DFT results

Mg$_{6}$Ge$_{2}$Si [#71]; hybrid DFT (HSE06); theoretical least direct gap: 0.79 eV; theoretical band gap with spin-orbit coupling: 0.47 eV
Na3YPu2Te6 [C2/m]; hybrid DFT (HSE06); theoretical least direct gap: 1.84 eV
LiCuO [#139]; hybrid DFT (HSE06); theoretical least direct gap: 2.99 eV
C$_{5}$H$_{9}$NO$_{2}$PbS [#4]; hybrid DFT (HSE06); theoretical least direct gap: 4.39 eV; theoretical band gap with spin-orbit coupling: 3.70 eV; theoretical least direct gap with spin-orbit coupling: 3.78 eV
C22H28MnN6O10S2 [P-1]; hybrid DFT (HSE06); theoretical least direct gap: 2.71 eV
nickel(II) tungstate [#13]; hybrid DFT (HSE06); theoretical least direct gap: 4.06 eV; theoretical band gap with spin-orbit coupling: 3.93 eV; vs experimental value: band gap = 3.0 eV (monoclinic wolframite, powder, 300 K, optical absorption); NiWO4 (P2/c): smallest direct gap = 3.0 eV (nanostructure, UV-Vis-NIR absorbance)
C$_{3}$H$_{6}$N$_{6}$O [#14]; hybrid DFT (HSE06); theoretical least direct gap: 4.39 eV; theoretical band gap with spin-orbit coupling: 4.35 eV
BaNp(PO$_{4}$)$_{2}$ [#15]; DFT (r2SCAN); theoretical least direct gap: 1.69 eV; theoretical band gap with spin-orbit coupling: 1.55 eV
K$_{3}$Pr$_{2}$DyS$_{6}$ [#12]; r2SCAN+rVV10 (remark: 4f levels left out); theoretical least direct gap: 2.85 eV
Be$_{2}$Si$_{2}$As$_{3}$P [#5]; DFT (r2SCAN); theoretical least direct gap: 1.33 eV
Na5RhO4 [C2/m]; hybrid DFT (HSE06); theoretical least direct gap: 1.84 eV
KBa$_{3}$IrO$_{6}$ [#167]; hybrid DFT (HSE06); theoretical least direct gap: 1.60 eV
yttrium(III) formate [#160]; hybrid DFT (HSE06); theoretical least direct gap: 5.87 eV; theoretical band gap with spin-orbit coupling: 5.87 eV
AgCdAsO$_{4}$ [#43]; hybrid DFT (HSE06); theoretical least direct gap: 2.31 eV; theoretical band gap with spin-orbit coupling: 2.10 eV
K$_{2}$Ag$_{2}$ThTe$_{4}$ [#12]; hybrid DFT (HSE06); theoretical least direct gap: 1.12 eV; theoretical band gap with spin-orbit coupling: 1.04 eV; theoretical least direct gap with spin-orbit coupling: 1.04 eV
CeTe$_{4}$Br$_{6}$ [#12]; hybrid DFT (HSE06); theoretical least direct gap: 1.24 eV; theoretical band gap with spin-orbit coupling: 1.26 eV; theoretical least direct gap with spin-orbit coupling: 1.30 eV